[measured] BaHoFe2O5 (Pmma, Z = 2, diffraction): volume of the unit cell = 231.7 Å³
[measured] H8C6BrNO (P21/c, Z = 4, 295 K, diffraction): volume of the unit cell = 739.6 Å³
[measured] Nb5Ge3 (hexagonal, P63/mcm, 16 atoms per cell, impurity phase in Nb3Ge sample): volume of the unit cell = 270.1 Å³
[measured] B4C (R-3m, hexagonal axes, 45 atoms per cell): volume of the unit cell = 328.6 Å³
[measured] FePt (ordered FePt, P4/mmm, 2 atoms per cell, small tetragonal cell): volume of the unit cell = 27.52 Å³
[measured] Sb2Se3 (Pnma, 20 atoms per cell, 300 K, powder XRD): volume of the unit cell = 545.7 Å³
[measured] GdSi2Pt2 (P4/nmm, 10 atoms per cell, diffraction): volume of the unit cell = 171.7 Å³
[measured] Ca2Nb2O6F (pyrochlore, Fd-3m, Z = 8): volume of the unit cell = 1113 Å³
[measured] LiF (rock-salt, Fm-3m, Z = 4): volume of the unit cell = 65.45 Å³
[measured] NiAsS (gersdorffite, P213, 12 atoms per cell): volume of the unit cell = 184 Å³
[measured] HoGe2Ir (Immm, 32 atoms per cell, diffraction): volume of the unit cell = 596.6 Å³
[measured] K2Ge8O17 (Pnma, 108 atoms per cell, 293 K, diffraction): volume of the unit cell = 1573 Å³
[measured] Ca3Sc2Ge3O12 (Ia-3d, 160 atoms per cell, diffraction): volume of the unit cell = 1959 Å³
[measured] Cu12Sb4S13 (tetrahedrite, I-43m, Z = 2): volume of the unit cell = 1106 Å³
[measured] CaCu3Rh4O12 (Im-3, Z = 2): volume of the unit cell = 404 Å³
[measured] Na3ScF6 (P21/c, Z = 2, diffraction): volume of the unit cell = 264 Å³
[measured] EuNi12B6 (SrNi12B6 type, R-3m, hexagonal axes, Z = 3, X-ray diffraction): volume of the unit cell = 585.2 Å³
[measured] Sr2LiOsO6 (I4/m, Z = 2, 90 K, time-of-flight neutron powder diffraction): volume of the unit cell = 241.8 Å³
[measured] K2VPO6 (P21/c, Z = 4, 296 K, diffraction): volume of the unit cell = 648.1 Å³
[measured] NaBF4 (Cmcm, 24 atoms per cell, 293 K, synchrotron powder XRD): volume of the unit cell = 291.6 Å³
[measured] H4C5N2O2 (P21/m, Z = 2, 293 K, diffraction): volume of the unit cell = 264.4 Å³
[measured] CdH6C4SN3ClO3 (P-1, 38 atoms per cell, 100 K, diffraction): volume of the unit cell = 407.5 Å³
[measured] BaCuSi2O6 (colinowensite, I41/acd, Z = 16, powder X-ray diffraction): volume of the unit cell = 2218 Å³
[measured] Hf2Rh (Ti2Ni type, Fd-3m, Z = 32, X-ray diffraction): volume of the unit cell = 1872 Å³
[measured] Li4UO5 (I4/m, 20 atoms per cell, 298 K, powder X-ray diffraction): volume of the unit cell = 201 Å³
[measured] CoIn3 (P42/mnm, Z = 4, single crystal, single-crystal XRD): volume of the unit cell = 330.6 Å³
[measured] Sr (fcc, Fm-3m, 4 atoms per cell, 298 K): volume of the unit cell = 221.4 Å³
[measured] Ni2SiO4 (spinel, Fd-3m, Z = 8, single crystal, single-crystal X-ray diffraction): volume of the unit cell = 520.5 Å³
[measured] La2CoO4 (Cmce, Z = 4, diffraction): volume of the unit cell = 378.1 Å³
[measured] AgH6C5N3O2 (Fdd2, 272 atoms per cell, 120 K, diffraction): volume of the unit cell = 3131 Å³
[measured] Ag3CuS2 (jalpaite, I41/amd, Z = 8): volume of the unit cell = 881.3 Å³
[measured] Mg2Pb (anti-fluorite, Fm-3m, 12 atoms per cell, 298 K): volume of the unit cell = 315.8 Å³